Calculated properties

AlAs(110)/RbLaO2(10-14) junction by r2SCAN+rVV10 => work of separation 0.744 J/m², shortest distance across 1.74 Å, interface dipole 2.14 eV
wolframite-type WMgO4 (space group P2/c, monoclinic), Bi_W, 1 in 8 by RS-DDH => calculated widest gap near the Fermi level 2.913 eV, calculated gap between filled and empty levels 0.921 eV, net spin moment of the cell 1 μB, largest spin moment on one atom 0.395 μB; vs lab value: WMgO4 (P2/c): optical gap = 4.17 eV (at an unstated temperature, by ultraviolet–visible spectroscopy, on a sample made by solid-state reaction)
MnBiS2Br (space group C2/m, monoclinic) by r2SCAN with spin–orbit coupling => magnetic anisotropy constant 0.42 MJ/m³, magnetic anisotropy energy 0.31 meV per magnetic atom
ScSi (space group Pnma, orthorhombic), on the lattice of TiSi by PBEsol => electron-phonon coupling constant λ 0.246, electrons' mean free path at 300 K 9.136 nm
Sc2NiPtAs2 (space group Pm) by r2SCAN => volume 17.8 Å³/atom
Bi3In2Sr2 (space group C2/m, monoclinic) by r2SCAN+rVV10 => mean Bader charge (Sr) 1.40 e, mean Bader charge (In) 0.16 e, mean Bader charge (Bi) -1.04 e
VO2F (space group Pnma, orthorhombic) by r2SCAN+rVV10 => electron density of states mass 5.2 m_e, effective density of conduction states at 300 K 3e+20 per cm³, distance to the next conduction band 0.00 eV, hole mass 2.6 m_e, hole density of states mass 6.5 m_e, effective density of valence states at 300 K 4.2e+20 per cm³
epidote (Ca2FeAl2Si3O13H) by r2SCAN+U => bulk modulus 120 GPa
Na2AgPuI6 (space group R3) by r2SCAN+U => field gradient Vzz (Ag) -0.39 ×10²¹ V/m², field gradient's asymmetry (Ag) 0.74
RhGe2 (space group Fm-3m, cubic) by RPA@r2SCAN => energy of formation -0.23 eV/atom
YSc5InN7 (space group R3m) by PBEsol => calculated widest gap near the Fermi level 0.233 eV, calculated gap between filled and empty levels 0.233 eV
Pb2NiP2O8 (space group P21/c, monoclinic) by r2SCAN+U => bulk modulus 70 GPa